{"compound": "K₃Np(PO₄)₂", "space_group": "#11", "method": "r2SCAN+U", "Np-site μ_spin magnitude (incl. SOC) [μ_B]": 3.36, "net μ_spin (SOC) [μB per formula unit]": 3.89}
{"compound": "Ca₂Ni₃O₈", "space_group": "#12", "method": "GW (G0W0@r2SCAN)", "calculated minimum direct energy gap [eV]": 2.08, "VBM quasiparticle weight Z": 0.66, "spectral weight of the quasiparticle peak at the CBM": 0.67}
{"compound": "Ti2MoS6", "system": "sheet, on the lattice of W2MoS6", "method": "DFT (r2SCAN)", "mean nearest-neighbour (NN) spacing [Å]": 2.385, "vertical height h between the lowest and highest atoms [Å]": 3.083, "average of the 6 shortest interatomic distances from the Ti site [Å]": 2.410}
{"compound": "La3YSc2O6", "space_group": "C2/m", "system": "+1% uniaxial strain along [001], other dimensions held", "method": "DFT (r2SCAN)", "electronic density of states near the Fermi level (within about 0.4 eV) [states/eV per atom]": 0.334, "strain energy [meV per atom]": 1.150, "uniaxial stress (+ tensile, − compressive) [GPa]": 2.046}
{"compound": "Eu2Ge", "space_group": "Pnma", "method": "DFT (r2SCAN)", "total magnetic moment per atom [μB/atom]": 4.7}
{"compound": "PtPd6Cu", "space_group": "P4/mmm", "system": "on the lattice of PtPd6Au", "method": "DFT (PBEsol)", "electronic density of states near the Fermi level (within about 0.2 eV) [states/eV per atom]": 1.796}
{"compound": "TaSiSe", "space_group": "P4/nmm", "method": "r2SCAN+rVV10", "shear modulus [GPa]": 41.0, "Young's modulus E [GPa]": 102, "Poisson ratio (ν)": 0.25, "density [g/cm³]": 8.65, "K [GPa]": 50.3, "Ranganathan–Ostoja-Starzewski anisotropy index": 7.1}
{"compound": "Ca5AgAl2", "space_group": "I4/mcm", "method": "DFT (r2SCAN)", "EFG Vzz (Ag) [×10²¹ V/m²]": -1.10, "(Vxx − Vyy)/Vzz at the Ag site": 0.00, "EFG Vzz (Al) [×10²¹ V/m²]": -1.66, "(Vxx − Vyy)/Vzz at the Al site": 0.53, "absolute value of the nuclear quadrupole coupling constant of aluminum [MHz]": 5.89, "highest ν_NQR(Al) [MHz]": 1.68}
{"compound": "millerite (NiS)", "space_group": "#160", "method": "hybrid DFT (HSE06)", "maximum absolute local magnetic moment on Ni (atomic-sphere integration) [μ_B]": 1.09, "lab value": "NiS (P63/mmc): ordered moment 1.66 μB (for Ni, 4.2 K, neutron powder diffraction)"}
{"compound": "Ba₂ZrS₄(001) surface", "space_group": "#139", "system": "terminated by S over Ba, from the bulk band edges", "method": "hybrid DFT (HSE06)", "surface electron affinity [eV]": 3.6}
{"compound": "amorphous Zr70Al12Nb10Si8 oxide", "method": "r2SCAN+rVV10", "remark": "a learned potential made the glass", "density [g/cm³]": 5.002, "elastic modulus [GPa]": 125.662, "mean cation coordination number": 5.980, "average bond length d_avg [Å]": 2.062, "energy of formation [eV per atom]": -3.455}
{"compound": "Na₂LiNpCl₈", "space_group": "#10", "method": "r2SCAN+U", "Np-site μ_spin magnitude (incl. SOC) [μ_B]": 2.06, "net μ_spin (SOC) [μB per formula unit]": 1.89}
{"compound": "Sc₂GaB₂", "space_group": "#65", "method": "DFT (r2SCAN)", "E_form [eV per atom]": -0.7}
{"compound": "BaZrV₂O₈", "space_group": "#164", "method": "hybrid DFT (HSE06)", "calculated electronic band gap [eV]": 4.5}
{"compound": "TaMo₂N₃", "space_group": "#38", "method": "DFT (PBEsol)", "electronic density of states near the Fermi level (within about 0.2 eV) [states/eV per atom]": 0.491, "GH [GPa]": 200.4, "VRH Young's modulus [GPa]": 509.0, "free-carrier plasma energy averaged over all directions [eV]": 5.312, "(ρλ)_avg over directions [10⁻¹⁶ Ω m²]": 8.695, "Poisson's ratio from the Hill-averaged bulk and shear moduli": 0.270}
{"compound": "SrCaAgBi", "space_group": "#216", "system": "conduction-band electrons", "method": "r2SCAN + spin-orbit coupling", "remark": "The undoped crystal's own electrons and holes change the coefficient by 10 μV/K or more up to 10¹⁹ per cm³ at 300 K, up to 10²⁰ at 600 K and up to 10²⁰ at 900 K, and the second set's often at heavier doping and lower temperature too. Those values hang on the gap, and on giving electrons and holes the same relaxation time. r2SCAN usually makes a gap too narrow. HSE06 gives these bands a gap of 0.05 eV", "maximum PF/τ at 300 K [×10¹⁰ W/(m K² s)]": 57, "maximum PF/τ at 600 K [×10¹⁰ W/(m K² s)]": 150, "maximum PF/τ at 900 K [×10¹⁰ W/(m K² s)]": 210}
{"compound": "Zr₈Rh₂FeNi", "space_group": "#90", "system": "under biaxial strain of -1.5% in the (001) plane", "method": "DFT (PBEsol)", "cell volume per atom [Å³/atom]": 18}
{"compound": "La5B2N6", "space_group": "C2/m", "method": "DFT (r2SCAN)", "EFG Vzz (B) [×10²¹ V/m²]": 2.23, "(Vxx − Vyy)/Vzz at the B site": 0.08, "absolute value of the nuclear quadrupole coupling constant of boron [MHz]": 2.19, "highest ν_NQR(B) [MHz]": 1.10}
{"compound": "ordered Ga₀.₇₅Al₀.₂₅P", "space_group": "#121", "method": "DFT (r2SCAN)", "αh": 0.262, "Eb (hole polaron) [meV]": 13, "average ħω_LO [meV]": 51}
{"compound": "Sc3ZrPd2", "space_group": "P4/mmm", "method": "DFT (r2SCAN)", "electronic density of states near the Fermi level (within about 0.2 eV) [states/eV per atom]": 0.878}
{"compound": "Rb₂LiPaTe₄", "space_group": "#10", "method": "r2SCAN+rVV10 shifted to the HSE06 gap", "calculated onset–gap separation (E_onset − E_gap) [eV]": 0.14, "threshold energy for direct absorption of 10 per micrometer [eV]": 2.02, "coefficient of direct absorption for 589 nm light [per μm]": 9.5, "photovoltaic efficiency limit of a 0.5 μm film from direct optical transitions [%]": 25.7}
{"compound": "BaAgSi", "space_group": "#194", "method": "PET-OMAD-S (machine-learned potential)", "bulk modulus [GPa]": 48}
{"compound": "Li₂YbGeOS₃", "space_group": "#8", "method": "DFT (r2SCAN)", "absolute value of the nuclear quadrupole coupling constant of germanium [MHz]": 15.0, "highest ν_NQR(Ge) [MHz]": 2.33, "EFG Vzz (O) [×10²¹ V/m²]": 8.90, "(Vxx − Vyy)/Vzz at the O site": 0.06, "absolute value of the nuclear quadrupole coupling constant of oxygen [MHz]": 5.51, "highest ν_NQR(O) [MHz]": 1.65}
{"compound": "zinc-blende InP", "system": "Zn_In–O_P complex", "method": "hybrid DFT (HSE06)", "E_bind for p-type limit, EF = Ev (isolated defects minus complex) [eV]": 0.77, "E_bind for EF = Ev + Eg/2 (isolated defects minus complex) [eV]": 0.77, "E_bind for n-type limit, EF = Ec (isolated defects minus complex) [eV]": 0.56, "E_bind for neutral defects (isolated defects minus complex) [eV]": 1.91}
{"compound": "amorphous Si93La7 oxide", "method": "r2SCAN+rVV10", "remark": "a learned potential made the glass; the cells have voids", "specific heat capacity in the harmonic approximation at 500 K [J/(g K)]": 0.867, "specific heat capacity in the harmonic approximation at 600 K [J/(g K)]": 0.924}
{"compound": "KNpGeO₅", "space_group": "#15", "method": "hybrid DFT (HSE06)", "calculated electronic band gap [eV]": 3.3}
{"compound": "HfNi₉Si₂", "space_group": "#123", "method": "DFT (r2SCAN)", "interband ε2 at 0.5 eV": 31, "interband ε2 at 0.75 eV": 42, "interband ε2 at 1 eV": 53, "interband ε2 at 1.25 eV": 50, "interband ε2 at 1.5 eV": 48, "interband ε2 at 2 eV": 27}
{"compound": "skutterudite IrAs₃(310) surface", "system": "terminated by As over 2 As and 2 As, from the bulk band edges", "method": "hybrid DFT (HSE06)", "surface IP [eV]": 4.6}
{"compound": "AlGaAs₂ (110)–Ni₂Ge interface", "method": "r2SCAN with HSE06 band edges", "remark": "this method failed a lab check: a barrier's change between two contacts on one III–V crystal; this method failed a lab check: a barrier's change between two nitrides or other such compounds on Si or Ge", "n-type SBH [eV]": 0.78, "p-type SBH [eV]": 0.96}
{"compound": "C9H5FN2O3", "space_group": "P21/c", "method": "r2SCAN+rVV10", "n(C 2p) per atom summed over filled states": 2.7, "barycentre of the filled part of the C 2p band referenced to the valence band edge Ev [eV]": -4.67, "n(H 1s) per atom summed over filled states": 0.7, "barycentre of the filled part of the H 1s band referenced to the valence band edge Ev [eV]": -5.64, "n(O 2p) per atom summed over filled states": 4.2, "barycentre of the filled part of the O 2p band referenced to the valence band edge Ev [eV]": -3.99}
{"compound": "Nb₃W₂Mo", "space_group": "#10", "system": "uniaxial strain ∥ [001]: +2.25%, transverse dimensions constant", "method": "PET-OMat-S (machine-learned potential)", "lowest optical-branch frequency at the BZ center (negative for an imaginary mode) [cm⁻¹]": 98.58}
{"compound": "AgZnGa₅", "space_group": "#15", "method": "DFT (r2SCAN)", "interband ε2 at 0.5 eV": 215, "interband ε2 at 0.75 eV": 146, "interband ε2 at 1 eV": 100, "interband ε2 at 1.25 eV": 71, "interband ε2 at 1.5 eV": 53, "interband ε2 at 2 eV": 29}